When NbPd2 [Immm] is calculated with r²SCAN, the heat capacity at constant volume (50 K) is 21.6 J/(mol K), the heat capacity at constant volume (100 K) is 50.7 J/(mol K), the heat capacity at constant volume (200 K) is 67.5 J/(mol K), the heat capacity at constant volume (298 K) is 71.4 J/(mol K), the heat capacity at constant volume (600 K) is 74.1 J/(mol K) and the heat capacity at constant volume (1000 K) is 74.4 J/(mol K).
When TaP2 [P-1] is calculated with r²SCAN, the average linear CTE at 300 K is 5.230 ppm/°C, the average Grüneisen parameter at 300 K is 1.197, the constant-pressure heat capacity (Cp) at 300 K is 64.83 J/(mol K) and the entropy at 298.15 K is 67.83 J/(mol K).
When Tb3CuAl3Ge2 [P-62m] is calculated with r²SCAN, the energy above the hull (EAH) is 0.0 meV/atom, the DOS at EF is 0.38 per eV per atom, the Sommerfeld constant without mass enhancement is 8.01 mJ/(mol K²) and the crystal density is 7.19 g/cm³.
When SrLaMgTaO6 [Pc] is calculated with r²SCAN, the heat capacity at constant volume (50 K) is 36 J/(mol K), the heat capacity at constant volume (100 K) is 89 J/(mol K), the heat capacity at constant volume (200 K) is 162 J/(mol K), the heat capacity at constant volume (298 K) is 198 J/(mol K), the heat capacity at constant volume (600 K) is 234 J/(mol K) and the heat capacity at constant volume (1000 K) is 243 J/(mol K).
When Au4TiCu [C2/m] (superlattice, 2/2 stacking) is calculated with PBEsol+DMFT, the electronic specific heat coefficient is 9.816 mJ/(mol K²).
We ran PBEsol+DMFT on TiRhCo2 [P4/mmm] and found that its electronic specific heat coefficient is 18.996 mJ/(mol K²).
We ran r²SCAN on LaIn2Pb [P4/mmm] and found that its energy above the hull (EAH) is 4 meV/atom, its cohesive energy (E_coh) is 3.47 eV atom⁻¹, its DOS at EF is 0.52 per eV per atom, its Sommerfeld constant without mass enhancement is 4.92 mJ/(mol K²), its crystal density is 8.50 g/cm³ and its formation energy with SOC is -0.592 eV atom⁻¹.
When Cs2CdZn3F12 [R-3m] is calculated with r²SCAN, the energy above the hull (EAH) is 10 meV/atom, the cohesive energy (E_coh) is 3.41 eV atom⁻¹, the DOS at EF is 0.23 per eV per atom, the Sommerfeld constant without mass enhancement is 9.9 mJ/(mol K²) and the crystal density is 4.61 g/cm³.
We ran r²SCAN+rVV10 on 1T-TaSe2 [P-3m1] and found that its energy above the hull (EAH) is 28 meV/atom, its cohesive energy (E_coh) is 5.49 eV atom⁻¹, its DOS at EF is 0.53 per eV per atom, its Sommerfeld constant without mass enhancement is 3.72 mJ/(mol K²), its crystal density is 8.49 g/cm³ and its formation energy with SOC is -0.906 eV atom⁻¹. In the lab, it shows a density of 8.569 g/cm³ (1T). In the lab, TaSe2 (P63/mmc) shows a Sommerfeld coefficient of 4.5 mJ/(mol K²) (with the Fermi surface partly gapped by charge-density waves, from the heat capacity).
We ran r²SCAN on zinc blende CdS [F-43m] and found that its 50 K vibrational entropy is 12.8 J/(mol K), its 100 K vibrational entropy is 29.2 J/(mol K), its 200 K vibrational entropy is 55.0 J/(mol K), its 298 K vibrational entropy is 72.8 J/(mol K), its 600 K vibrational entropy is 106.2 J/(mol K) and its 1000 K vibrational entropy is 131.4 J/(mol K). When CdS (greenockite, P63mc) is measured, the standard entropy is 72.2 J/(mol K) (298.15 K).
We ran GGA-PBEsol on MgY2In [Fm-3m] and found that its lowest optical-branch frequency at the BZ center (negative for an imaginary mode) is 128.2 cm⁻¹, its average linear CTE at 300 K is 12.81 ppm/°C, its average Grüneisen parameter at 300 K is 1.378, its constant-pressure heat capacity (Cp) at 300 K is 99.32 J/(mol K) and its entropy at 298.15 K is 157.36 J/(mol K).
When Ca3RhIn3Ge2 [P-62m] is calculated with PBEsol+DMFT, the electronic specific heat coefficient is 15.885 mJ/(mol K²).
We ran PBEsol+DMFT on the (110) surface of CrTaC2 [P4/mmm] (4.3 Å film) and found that its electronic specific heat coefficient is 9.216 mJ/(mol K²).
When antifluorite Li2S [Fm-3m] is calculated with GGA-PBEsol, the lowest optical-branch frequency at the BZ center (negative for an imaginary mode) is 334.9 cm⁻¹, the average linear CTE at 300 K is 22.17 ppm/°C, the average Grüneisen parameter at 300 K is 1.222, the constant-pressure heat capacity (Cp) at 300 K is 63.96 J/(mol K) and the entropy at 298.15 K is 59.25 J/(mol K). As measured, it has a standard entropy of 62.76 J/(mol K) (C1, 298.15 K).
When YbIn [Pm-3m] is calculated with r²SCAN, the 50 K vibrational entropy is 22.0 J/(mol K), the 100 K vibrational entropy is 49.0 J/(mol K), the 200 K vibrational entropy is 81.4 J/(mol K), the 298 K vibrational entropy is 100.8 J/(mol K), the 600 K vibrational entropy is 135.4 J/(mol K) and the 1000 K vibrational entropy is 160.8 J/(mol K).
We ran r²SCAN on Zr3In2Al [P4/mmm] and found that its energy above the hull (EAH) is 18 meV/atom, its cohesive energy (E_coh) is 4.70 eV atom⁻¹, its DOS at EF is 0.61 per eV per atom, its Sommerfeld constant without mass enhancement is 8.64 mJ/(mol K²) and its crystal density is 6.98 g/cm³.
When LiCoN [Pmn21] (biaxial ε∥ = +1.5%, (010) plane) is calculated with PBEsol+DMFT, the electronic specific heat coefficient is 6.168 mJ/(mol K²).
We ran PBEsol+DMFT on NbIr2Al [Fm-3m] and found that its electronic specific heat coefficient is 15.216 mJ/(mol K²).
When SrIr2Ge2 [I4/mmm] is calculated with r²SCAN, the energy above the hull (EAH) is 0.0 meV/atom, the cohesive energy (E_coh) is 5.48 eV atom⁻¹, the DOS at EF is 0.23 per eV per atom, the Sommerfeld constant without mass enhancement is 2.75 mJ/(mol K²), the crystal density is 10.77 g/cm³ and the formation energy with SOC is -0.700 eV atom⁻¹.
When Tb4FeCr3O12 [P-1] (element: Tb) is calculated with harmonic phonons (r²SCAN+rVV10, with PBEsol+U's Born charges), the r2SCAN ratio of the top to the bottom of the first phonon gap (1 if gapless) is 1.08, the zero-point energy EZP from r2SCAN phonons is 66.2 meV/atom, the S_vib(298 K, r2SCAN) is 376 J/(mol K), the harmonic vibrational heat capacity at 298 K calculated with r2SCAN is 382 J/(mol K), the terbium phonon band centre ωav (r2SCAN) is 137 cm⁻¹ and the r²SCAN average force constant of terbium is 231 N/m.
When VB4O7 [Cmcm] is calculated with r²SCAN+U, the heat capacity at constant volume (50 K) is 6 J/(mol K), the heat capacity at constant volume (100 K) is 31 J/(mol K), the heat capacity at constant volume (200 K) is 94 J/(mol K), the heat capacity at constant volume (298 K) is 149 J/(mol K), the heat capacity at constant volume (600 K) is 239 J/(mol K) and the heat capacity at constant volume (1000 K) is 275 J/(mol K).
When CaZrIr [P4/nmm] is calculated with r²SCAN, the energy above the hull (EAH) is 18 meV/atom, the cohesive energy (E_coh) is 5.60 eV atom⁻¹, the DOS at EF is 1.20 per eV per atom, the Sommerfeld constant without mass enhancement is 8.49 mJ/(mol K²), the crystal density is 7.25 g/cm³ and the formation energy with SOC is -0.625 eV atom⁻¹.
We ran r²SCAN+DMFT at 600 K with a fixed double counting on CaMgNi4 [F-43m] and found that its magnetic-ion character at the poorer band edge in DMFT, set to 0 if gapless or if a wide band determines the gap is 0.00 % and its electronic heat capacity coefficient by DMFT is 23.04 mJ/(mol K²).
We ran GGA-PBEsol on MnCo [P-6m2] and found that its entropy at 298.15 K is 48.58 J/(mol K).